First-principles data

Calculations on trigonal Mo1 S1 Se1 [P3m1] with vdW-DF3-opt2 yield a theoretical density of 6.10 g cm⁻³, a decomposition energy ΔE_d (compound minus competing phases) of 245 meV atom⁻¹ and a total DOS at the Fermi energy of 0.36 per eV per atom.
Experimentally, Tc2 Zr1 (C14, P63/mmc) has a superconducting temperature of 7.6 K. With isotropic Eliashberg theory in r2SCAN, we obtain for cubic Tc2 Zr1 [Fd-3m] a superconducting critical temperature T_c (isotropic Migdal–Eliashberg, r2SCAN) of 20.2 K.
With r2SCAN, we obtain for hexagonal Au3 O6 Sr2 Ta1 [P6322] a net magnetization of 0.0 μ_B/atom.
In the lab, CdCr2S4 (Fd-3m) shows a highest zone-centre phonon of 396 cm⁻¹ (cubic spinel, single crystal, Raman scattering). Calculations on CdCr2S4 thiospinel with PBEsol+U (remark: without LO-TO splitting) yield a top zone-centre optical mode of 374 1/cm.